First-principles data

| Compound | Symmetry | System | Functional | Remark | Magnetic moment [μB/atom] | expt. |
|---|---|---|---|---|---|---|
| chromic sulfide | P-31c | - | r2SCAN | - | 0.30 | - |
| TiNbCrMnNi | P1 | - | r2SCAN | - | 0.29 | - |
| Sr<sub>3</sub>CaAu | Cm | - | r2SCAN | - | 0.04 | - |
| Ba<sub>2</sub>LaNbO<sub>6</sub> | P2<sub>1</sub>/c | - | r2SCAN | - | 0.00 | - |
| MgIn | I4<sub>1</sub>/a | - | r2SCAN | - | 0.00 | - |
| D019 TiCo3 | P63/mmc | - | r2SCAN | - | 0.80 | - |
| MgNi<sub>2</sub>H<sub>3</sub> | Cmce | - | r²SCANh | - | 0.00 | - |
| Sr<sub>2</sub>NpTiO<sub>6</sub> | C2/m | - | r2SCAN | - | 0.00 | - |
| NdWBO6 | P21 | - | r²SCANh | 4f moments left out | 0.00 | - |
| ordered Hf<sub>0.5</sub>Zr<sub>0.5</sub>O<sub>2</sub> | Pmma | - | r2SCAN | - | 0.00 | - |
| NaZnFe2(PO4)3 | P212121 | - | r²SCAN+U | - | 0.00 | - |
| VSn2PtS8 | P2/m | -1.2% uniaxial strain along [100] | r²SCAN+rVV10 | - | 0.08 | - |
| LiCuNp<sub>2</sub>O<sub>2</sub>Se<sub>2</sub> | P-4m2 | - | r2SCAN | - | 0.00 | - |
| ordered SrSn<sub>0.5</sub>Ge<sub>0.5</sub> | Amm2 | - | r²SCAN+rVV10 | - | 0.00 | - |
| Hg<sub>3</sub>CrO<sub>2</sub>F<sub>6</sub> | C2/m | - | r²SCAN+U+rVV10 | - | 0.00 | - |
| AlSnTaO<sub>6</sub> | P312 | - | r²SCAN+rVV10 | - | 0.00 | - |
| trippkeite (copper(II) metaarsenite) | - | - | revPBE+D3 | - | 0.14 | net moment = 0.15 μB/atom (at 1.85 K, by SQUID magnetometry, on randomly oriented crystals) |
| Mg<sub>2</sub>VF<sub>6</sub> | P4<sub>2</sub>/mnm | - | r²SCAN+U | the magnetic order is undecided | 0.33 | - |
| MnFeGe<sub>2</sub> | P4/mmm | - | PBEsol | - | 0.17 | - |
| C<sub>8</sub>H<sub>23</sub>Cl<sub>2</sub>N<sub>3</sub>V | Cc | - | r²SCAN+rVV10 | - | 0.03 | - |
| Cu<sub>2</sub>V<sub>4</sub>O<sub>9</sub> | C2/c | - | r²SCAN+U | - | 0.27 | - |
| Be3Mn4Ge3O12S | P-43n | - | r²SCAN+U | - | 0.00 | - |
| Co<sub>4</sub>AlIn<sub>2</sub>Ge | Pmmm | (001) plane strained biaxially by +3% | r2SCAN | - | 0.37 | - |
| ScAlO3 | Pbcn | - | PBEsol | - | 0.00 | - |